{"formula": "Li3IrH6", "sg": "Pnma", "case": "holes", "xc": "r2SCAN + SOC", "remark": "The holes are so heavy that they may hop rather than move in bands, which the calculation assumes", "Seebeck coefficient S at T = 300 K and doping concentration 1e+18 cm⁻³ [μV K⁻¹]": 831, "Seebeck coefficient S at T = 300 K and doping concentration 1e+19 cm⁻³ [μV K⁻¹]": 633, "Seebeck coefficient S at T = 300 K and doping concentration 1e+20 cm⁻³ [μV K⁻¹]": 434, "Seebeck coefficient S at T = 300 K and doping concentration 1e+21 cm⁻³ [μV K⁻¹]": 232}
{"formula": "AgBiS2", "sg": "#141", "xc": "r2SCAN", "cell volume per atom [Å^3/atom]": 22.5, "measured": "AgBiS2 (P-3m1): volume = 22.79 Å³/atom (diffraction)"}
{"formula": "alpha-As2Te3", "sg": "C2/m", "case": "-1.5% uniaxial strain along [001]", "xc": "SevenNet-l3i5+D3(BJ) (machine-learned potential)", "cell volume per atom [Å^3/atom]": 27.4, "measured": "unstrained As2Te3 (C2/m): volume = 28.45 Å³/atom (diffraction)"}
{"formula": "NbMo", "sg": "#74", "xc": "r2SCAN+SOC", "cell volume per atom [Å^3/atom]": 16.7}